La8Pd2Se2S3O (C2/m), at 1.5 GPa by r2SCAN => theoretical VBM–CBM gap 0.00 eV
LiLa3SiS7(10-10) surface (P63) by r2SCAN => surface IP 5.63 eV
LaPd6Si3 (P4212) by r2SCAN => mean atomic volume 17.1 Å³ per atom
La12Cu5Sn (Immm) by r2SCAN => Sn 5s PDOS per atom integrated over occupied states 1.4, EF-referenced center of mass of the occupied Sn 5s partial DOS -7.15 eV, Sn 5p PDOS per atom integrated over occupied states 3.0, EF-referenced center of mass of the occupied Sn 5p partial DOS -1.81 eV
Cs4MnAs2Cl12 (R-3m) by r2SCAN+U+rVV10 => mean atomic volume 28.9 Å³ per atom
HgGeH6 (Fm-3m) by PBEsol => ρ 4.842 g cm⁻³, mean nearest-neighbor separation 1.749 Å, a 7.263 Å, mean distance between the mercury site and the 6 closest atoms 1.905 Å
La3Cu3Sb4 (I-43d), 300 K by r2SCAN => median speed of heat-carrying phonons 2.2 km/s
YRhP (P-62m) by PBEsol (remark: without LO-TO splitting) => top zone-centre optical mode 348 1/cm
Ti4Nb3Sn (P4/mmm) by r2SCAN => bulk resistivity times mean free path along the axis where the product is largest 23.7 ×10⁻¹⁶ Ω m²
perovskite CaZrS3 (Pnma), holes by HSE06+SOC => thermopower S with 1e+18 carriers/cm³ at 300 K 417 uV/K, thermopower S with 1e+19 carriers/cm³ at 300 K 229 uV/K, thermopower S with 1e+20 carriers/cm³ at 300 K 97 uV/K, thermopower S with 1e+21 carriers/cm³ at 300 K 56 uV/K
tetragonal CuGaTe2(110) with a chalcopyrite CuAlTe2(110) overlayer, coincidence cell 3 by r2SCAN+rVV10 (remark: this method missed its lab check) => Ev(CuAlTe2) - Ev(CuGaTe2) -0.22 eV, Ec(CuAlTe2) - Ec(CuGaTe2) 0.73 eV
alpha-cadmium diphosphide, -1.5% [010] uniaxial strain by PBEsol => lowest ω_opt(Γ) (< 0 if imaginary) 56.67 1/cm, average ε∞ 10.06, static refractive index n(0) averaged over directions 3.172; vs measured: unstrained CdP2 (P43212): refractive index 3.281 (single crystal, at 632.8 nm, along c, 293 K); unstrained CdP2 (tetragonal): electronic permittivity 7.7 (single crystal, along c, 300 K, infrared reflectivity oscillator fit)
WMnFe (Imma) by r2SCAN => zz component of the W electric-field-gradient tensor in its principal axis system 1.65 ×10²¹ V/m², W-site field-gradient asymmetry parameter 0.33, zz component of the Mn electric-field-gradient tensor in its principal axis system -1.24 ×10²¹ V/m², Mn-site field-gradient asymmetry parameter 0.61, absolute value of the nuclear quadrupole coupling constant of manganese 9.86 MHz, highest ν_NQR(Mn) 2.78 MHz
CaSb2Te4 (R-3m) by r2SCAN+rVV10 => κ_lat along the a axis at 300 K from the phonon Boltzmann equation in r2SCAN 2.69 W m-1 K-1, r2SCAN lattice thermal conductivity κL in the b direction at 300 K from the phonon Boltzmann equation 2.69 W m-1 K-1, κL,c(300 K) from DFT (r2SCAN) + phonon BTE 0.90 W m-1 K-1, phonon mean-free-path at a normalised accumulated thermal conductivity of 0.5 at 300 K (Peierls–Boltzmann equation, r²SCAN) 19.5 nm, Tr(κL)/3 of the isotopically pure material at 300 K (BTE, r2SCAN functional) 2.11 W m-1 K-1, 4-phonon to total scattering rate ratio for heat-carrying modes (phonon BTE, r2SCAN, 300 K) 10.1 %
Hf2PdAl8 (P4/mmm) by r2SCAN => zz component of the Hf electric-field-gradient tensor in its principal axis system -3.06 ×10²¹ V/m², Hf-site field-gradient asymmetry parameter 0.00, absolute value of the nuclear quadrupole coupling constant of hafnium 249 MHz, highest ν_NQR(Hf) 53.4 MHz, zz component of the Pd electric-field-gradient tensor in its principal axis system 4.55 ×10²¹ V/m², Pd-site field-gradient asymmetry parameter 0.00
RbPtTeO6 (P312) by r2SCAN => saturation magnetic polarisation Js 0.077 T, DOS spin polarization at EF -99 %
ScY2Ga2N5 (R3m) by HSE06 => formation energy per atom -1.04 eV atom⁻¹
Sr3Pd2 (P4/mbm) by r2SCAN => CIE L* 76, CIELAB a* -2, b* value 4, CIE 1976 a,b chroma 5
YNi3Si (P4mm) by r2SCAN => N(EF) 0.68 per eV per atom
Zn2GaTe4 (I-42m) by r2SCAN+rVV10 => Zn 3d PDOS at EF (states/eV/Zn atom) 0.032, Ga 4s PDOS at EF (states/eV/Ga atom) 0.010, Ga 4p PDOS at EF (states/eV/Ga atom) 0.056, Te 5s PDOS at EF (states/eV/Te atom) 0.012, Te 5p PDOS at EF (states/eV/Te atom) 0.86
ScSnF7 (P21/c) by r2SCAN => largest phonon frequency in the Brillouin zone 671 1/cm, phonon band centre 297 1/cm, first-moment Debye temperature 570 K, width of the largest phonon bandgap 14 1/cm, zero-point energy (ZPE) 55.3 meV per atom, specific heat cv at 298 K 0.623 J/(g K)
Mg2Ga2S5 (P-3m1) by HSE06 => theoretical Eg (monolayer) 2.49 eV
Ga2TeSe2 (I41md), N on Te's site by r2SCAN+rVV10 with HSE06 band edges => acceptor ionization energy (0/-1) 0.84 eV, transition level ε(0/-1) measured down from the CBM 1.69 eV
rubidium monosilicide (I41/acd) by r2SCAN => stiffness coefficient c11 28.0 GPa, stiffness coefficient c12 11.2 GPa, stiffness coefficient c13 11.1 GPa, stiffness coefficient c33 31.1 GPa, stiffness coefficient c44 10.5 GPa, stiffness coefficient c66 11.4 GPa